{"compound": "Ag", "experiment": "shear modulus 30.3 GPa (293 K, isotropic aggregate), Young's modulus 79 GPa (fcc), Poisson's ratio 0.37 (fcc, annealed), C11 124 GPa (A1, single crystal, 298 K, adiabatic), C12 93.4 GPa (fcc, 298 K)", "method": "HSE06+D3", "isotropic shear modulus [GPa]": 37.9, "aggregate Young's modulus [GPa]": 102, "polycrystalline Poisson's ratio ν": 0.353, "elastic constant C11 [GPa]": 141, "elastic constant C12 [GPa]": 104, "elastic constant C13 [GPa]": 104}
{"compound": "Ba2YCu4O8", "space_group": "Cmmm", "method": "revTPSS", "isotropic shear modulus [GPa]": 50.7, "aggregate Young's modulus [GPa]": 134, "polycrystalline Poisson's ratio ν": 0.321, "elastic constant C11 [GPa]": 281, "elastic constant C12 [GPa]": 83.2, "elastic constant C13 [GPa]": 112}
{"compound": "naquite (FeSi)", "experiment": "shear modulus 116.5 GPa (ultrasonic interferometry with synchrotron X-rays), Young's modulus 310 GPa, C11 316.7 GPa (single crystal, 300 K), C12 112.9 GPa (single crystal, 292.8 K, ultrasonic pulse-echo)", "method": "vdW-DF2", "isotropic shear modulus [GPa]": 113, "aggregate Young's modulus [GPa]": 278, "polycrystalline Poisson's ratio ν": 0.225, "elastic constant C11 [GPa]": 290, "elastic constant C12 [GPa]": 108, "elastic constant C13 [GPa]": 108}
{"compound": "AlAs", "experiment": "shear modulus 44 GPa, Young's modulus 116 GPa, Poisson's ratio 0.27, C11 120.5 GPa (cubic, 298 K), C12 57.5 GPa (zincblende)", "method": "BEEF-vdW", "isotropic shear modulus [GPa]": 41.1, "aggregate Young's modulus [GPa]": 102, "polycrystalline Poisson's ratio ν": 0.243, "elastic constant C11 [GPa]": 104, "elastic constant C12 [GPa]": 47.5, "elastic constant C13 [GPa]": 47.5}
{"compound": "dolomite CaMg(CO3)2", "space_group": "R-3", "experiment": "shear modulus 45.72 GPa (trigonal, 298 K, Hill average from measured single-crystal stiffnesses, ultrasonic pulse), Young's modulus 116.6 GPa (dolomite), Poisson's ratio 0.3 (dolomite, isotropic polycrystal average), C11 204.1 GPa (Brillouin scattering), C12 71 GPa (ultrasonic), C13 57.4 GPa (dolomite)", "method": "r²SCAN+D3", "isotropic shear modulus [GPa]": 48.7, "aggregate Young's modulus [GPa]": 126, "polycrystalline Poisson's ratio ν": 0.294, "elastic constant C11 [GPa]": 218, "elastic constant C12 [GPa]": 74.0, "elastic constant C13 [GPa]": 64.8}
{"compound": "Li2GeO3", "space_group": "Cmc2_1", "method": "B3LYP", "isotropic shear modulus [GPa]": 46.4, "aggregate Young's modulus [GPa]": 114, "polycrystalline Poisson's ratio ν": 0.229, "elastic constant C11 [GPa]": 132, "elastic constant C12 [GPa]": 38.3, "elastic constant C13 [GPa]": 40.1}
{"compound": "scheelite-type CaMoO4", "space_group": "I4_1/a", "experiment": "shear modulus 40 GPa (tetragonal, single crystal, 298 K, Hill average of single-crystal constants, adiabatic, ultrasonic pulse), Young's modulus 103 GPa, Poisson's ratio 0.286 (tetragonal, single crystal, 298 K, Hill average of single-crystal constants, adiabatic, ultrasonic pulse), C11 144.7 GPa (tetragonal, single crystal, 298 K), C12 64.8 GPa (single crystal, 293 K), C13 46.6 GPa (tetragonal, single crystal, 298 K)", "method": "hybrid DFT (HSE06)", "isotropic shear modulus [GPa]": 37.9, "aggregate Young's modulus [GPa]": 97.8, "polycrystalline Poisson's ratio ν": 0.290, "elastic constant C11 [GPa]": 141, "elastic constant C12 [GPa]": 56.1, "elastic constant C13 [GPa]": 47.2}
{"compound": "monoclinic CsH2PO4", "space_group": "P2_1/m", "method": "rev-vdW-DF2", "isotropic shear modulus [GPa]": 11.4, "aggregate Young's modulus [GPa]": 29.7, "polycrystalline Poisson's ratio ν": 0.301, "elastic constant C11 [GPa]": 87.0, "elastic constant C12 [GPa]": 13.3, "elastic constant C13 [GPa]": 10.5}
{"compound": "TbPO4", "space_group": "I4_1/amd", "method": "r²SCAN+rVV10", "isotropic shear modulus [GPa]": 65.4, "aggregate Young's modulus [GPa]": 173, "polycrystalline Poisson's ratio ν": 0.321, "elastic constant C11 [GPa]": 304, "elastic constant C12 [GPa]": 33.1, "elastic constant C13 [GPa]": 104}
{"compound": "AlTi4N3", "space_group": "P6_3/mmc", "experiment": "shear modulus 127 GPa, Young's modulus 310 GPa (polycrystal, under 1 vol% TiN), Poisson's ratio 0.22 (polycrystal, 295 K, ultrasonic pulse-echo)", "method": "revPBE", "isotropic shear modulus [GPa]": 146, "aggregate Young's modulus [GPa]": 350, "polycrystalline Poisson's ratio ν": 0.194, "elastic constant C11 [GPa]": 392, "elastic constant C12 [GPa]": 95.7, "elastic constant C13 [GPa]": 96.8}
{"compound": "PbBrF", "space_group": "P4/nmm", "method": "optB86b-vdW", "isotropic shear modulus [GPa]": 18.6, "aggregate Young's modulus [GPa]": 49.2, "polycrystalline Poisson's ratio ν": 0.323, "elastic constant C11 [GPa]": 77.5, "elastic constant C12 [GPa]": 41.8, "elastic constant C13 [GPa]": 37.8}
{"compound": "Co3O4", "space_group": "Fd-3m", "experiment": "shear modulus 83.7 GPa (polycrystal, 295 K, resonant ultrasound spectroscopy), Young's modulus 219 GPa (polycrystal, 295 K, resonant ultrasound spectroscopy), Poisson's ratio 0.308 (polycrystal, 295 K, resonant ultrasound spectroscopy)", "method": "PBE+U", "isotropic shear modulus [GPa]": 84.2, "aggregate Young's modulus [GPa]": 222, "polycrystalline Poisson's ratio ν": 0.316, "elastic constant C11 [GPa]": 285, "elastic constant C12 [GPa]": 159, "elastic constant C13 [GPa]": 159}